Simulation summary

| compound | space group | measured | theory | remark | result |
|---|---|---|---|---|---|
| gadolinium pyrosilicate | C2/m | - | r²SCAN and HSE06 | - | electronic contribution to the dielectric constant 3.03; ionic dielectric constant ε_ion 6.07; refractive index n 1.74; linear birefringence 0.068; optical reflectivity at photon energies below Eg 0.073; optical polarizability 14.3 Å³ per formula unit |
| Cu2C4N2H3SCl | P-1 | - | DFT-HSE06 | - | electronic contribution to the dielectric constant 4.16; refractive index n 2.04; linear birefringence 0.318; optical reflectivity at photon energies below Eg 0.117; optical polarizability 18.7 Å³ per formula unit |
| potassium lutetium sulfide | R-3m | - | DFT-r2SCAN | - | electronic contribution to the dielectric constant 4.53; ionic dielectric constant ε_ion 6.41; refractive index n 2.13; linear birefringence 0.257; optical reflectivity at photon energies below Eg 0.130; optical polarizability 12.8 Å³ per formula unit |
| brannerite-type zinc metavanadate | - | - | DFT-HSE06 | - | electronic contribution to the dielectric constant 4.79; refractive index n 2.19; linear birefringence 0.219; optical reflectivity at photon energies below Eg 0.139; optical polarizability 13.4 Å³ per formula unit |
| LiNiPO4 | Cmcm | LiNiPO4 (Pnma): refractive index = 1.698 (single crystal, at 632.8 nm, least principal value, Brewster angle) | r²SCAN+U and HSE06 | - | electronic contribution to the dielectric constant 3.06; ionic dielectric constant ε_ion 5.31; refractive index n 1.75; linear birefringence 0.027; optical reflectivity at photon energies below Eg 0.074; optical polarizability 6.50 Å³ per formula unit |
| SrCaZnAsP | Cmc21 | - | DFT-HSE06 | - | electronic contribution to the dielectric constant 8.31; refractive index n 2.88; linear birefringence 0.060; optical reflectivity at photon energies below Eg 0.235; optical polarizability 20.4 Å³ per formula unit |
| Ba2CuO3 (barium copper oxide) | Immm | - | PBEsol+U, on the structure from r²SCAN+U | - | electronic contribution to the dielectric constant 8.20 |
| potassium molybdate(VI) | C2/m | - | DFT-r2SCAN | - | electronic contribution to the dielectric constant 2.60; ionic dielectric constant ε_ion 4.60; refractive index n 1.61; linear birefringence 0.010; optical reflectivity at photon energies below Eg 0.055; optical polarizability 10.5 Å³ per formula unit |
| InSnF3 | Cm | - | r²SCAN and r²SCAN+rVV10 | - | electronic contribution to the dielectric constant 4.31; ionic dielectric constant ε_ion 15.8; refractive index n 2.08; linear birefringence 0.112; optical reflectivity at photon energies below Eg 0.122; optical polarizability 12.0 Å³ per formula unit |
| KNOF2 | Pnma | - | DFT-r2SCAN | - | electronic contribution to the dielectric constant 2.26; ionic dielectric constant ε_ion 3.48; refractive index n 1.50; linear birefringence 0.097; optical reflectivity at photon energies below Eg 0.040; optical polarizability 5.54 Å³ per formula unit |
| MnPtSbO6 | Pc | - | r²SCAN+U and HSE06 | - | electronic contribution to the dielectric constant 5.89; ionic dielectric constant ε_ion 5.55; refractive index n 2.43; linear birefringence 0.211; optical reflectivity at photon energies below Eg 0.173; optical polarizability 14.6 Å³ per formula unit |
| AgGaTe2 | I-42d | electronic permittivity = 11 (along c, 300 K) | DFT-r2SCAN | a coarse k-mesh leaves it low | electronic contribution to the dielectric constant 9.2 |
| Pt4SeS3 | P-4m2 | - | DFT-HSE06 | - | electronic contribution to the dielectric constant 10.7; refractive index n 3.27; linear birefringence 0.575; optical reflectivity at photon energies below Eg 0.283; optical polarizability 28.3 Å³ per formula unit |
| CsZn2(BO3)Cl2 | R32 | - | DFT-r2SCAN | - | electronic contribution to the dielectric constant 2.42; ionic dielectric constant ε_ion 2.34; refractive index n 1.56; linear birefringence 0.002; optical reflectivity at photon energies below Eg 0.047; optical polarizability 16.0 Å³ per formula unit |
| SrCuMgF6 (strontium copper magnesium fluoride) | P-31c | - | DFT-HSE06 | - | electronic contribution to the dielectric constant 2.05; refractive index n 1.43; linear birefringence 0.013; optical reflectivity at photon energies below Eg 0.032; optical polarizability 7.72 Å³ per formula unit |
| Ca5Nb4O15 | P-3m1 | - | DFT-HSE06 | - | electronic contribution to the dielectric constant 4.33; refractive index n 2.08; linear birefringence 0.102; optical reflectivity at photon energies below Eg 0.123; optical polarizability 38.2 Å³ per formula unit |
| Ba5(BO3)3Br | C2221 | - | DFT-r2SCAN | - | electronic contribution to the dielectric constant 3.16; ionic dielectric constant ε_ion 8.88; refractive index n 1.78; linear birefringence 0.018; optical reflectivity at photon energies below Eg 0.078; optical polarizability 31.5 Å³ per formula unit |
| MgMnS2 (magnesium manganese sulfide) | R3m | - | DFT-HSE06 | - | electronic contribution to the dielectric constant 4.30; refractive index n 2.07; linear birefringence 0.025; optical reflectivity at photon energies below Eg 0.122; optical polarizability 11.1 Å³ per formula unit |
| kutnohorite CaMn(CO3)2 | - | refractive index = 1.727 (kutnohorite, at 589 nm, in the basal plane), size of the birefringence = 0.19 (kutnahorite, at 589 nm) | r²SCAN+U and HSE06 | - | electronic contribution to the dielectric constant 2.78; ionic dielectric constant ε_ion 5.88; refractive index n 1.67; linear birefringence 0.189; optical reflectivity at photon energies below Eg 0.062; optical polarizability 9.98 Å³ per formula unit |
| La3SbO7 | Cmcm | - | DFT-r2SCAN | - | electronic contribution to the dielectric constant 4.18; ionic dielectric constant ε_ion 26.0; refractive index n 2.04; linear birefringence 0.036; optical reflectivity at photon energies below Eg 0.118; optical polarizability 20.3 Å³ per formula unit |
| PdRhF6 (palladium rhodium fluoride) | P21/c | - | r²SCAN and HSE06 | - | electronic contribution to the dielectric constant 4.83; ionic dielectric constant ε_ion 2.30; refractive index n 2.20; linear birefringence 0.226; optical reflectivity at photon energies below Eg 0.140; optical polarizability 13.4 Å³ per formula unit |
| TiV(PO4)3 | R3c | - | DFT-r2SCAN | has imaginary modes | electronic contribution to the dielectric constant 4.60; refractive index n 2.14; linear birefringence 0.110; optical reflectivity at photon energies below Eg 0.132; optical polarizability 29.0 Å³ per formula unit; highest polar LO phonon frequency 1266 cm^-1 |
| SrNbAsO6 | P312 | - | DFT-r2SCAN | - | electronic contribution to the dielectric constant 3.79; ionic dielectric constant ε_ion 15.3; refractive index n 1.95; linear birefringence 0.316; optical reflectivity at photon energies below Eg 0.103; optical polarizability 14.0 Å³ per formula unit |
| CdZn2S3 | Cc | - | DFT-HSE06 | - | electronic contribution to the dielectric constant 5.18; refractive index n 2.28; linear birefringence 0.013; optical reflectivity at photon energies below Eg 0.152; optical polarizability 17.8 Å³ per formula unit |